| Compound | Space group | System | Method | Remark | Cell volume per atom [Å3/atom] | lab value |
|---|---|---|---|---|---|---|
| orthorhombic BaCu3O4 (barium copper oxide) | No. 65 | +1.5% uniaxial strain parallel to [001] | PBEsol | - | 15 | unstrained BaCu3O4 (Cmmm): volume = 14.80 Å³/atom (diffraction) |
| monoclinic CsYGeS3 | No. 11 | - | r²SCAN+rVV10 | - | 29 | - |
| trigonal TlAgNpCl6 (thallium silver neptunium chloride) | No. 163 | - | r²SCAN+U | - | 32 | - |
| LuCoC | P42/mmc | - | HSE06 | doubtful | 15 | - |
| rhombohedral BiScO3 (bismuth scandium oxide) | No. 161 | - | PET-OMAD-S (machine-learned potential) | - | 13 | BiScO3 (C2): volume = 13.73 Å³/atom (diffraction) |
| monoclinic Sr2InZrO6 (strontium indium zirconium oxide) | No. 14 | - | r2SCAN | - | 14 | - |
| monoclinic Rb3TlNp2S6 (rubidium thallium neptunium sulfide) | No. 12 | - | r²SCAN+rVV10 | - | 29 | - |
| hexagonal Ti3C2Bi | No. 194 | - | r2SCAN | - | 14 | - |
| CoIrO3 | C2/m | - | r²SCAN+U | - | 11 | - |
| Mg5ZnSe6 | Cm | - | HSE06 | - | 26 | - |
| orthorhombic Ba4Pt8AsP3 | No. 21 | - | OFR2 | - | 26 | - |
| InSb3Al4N8 | R3m | - | PBEsol | - | 14 | - |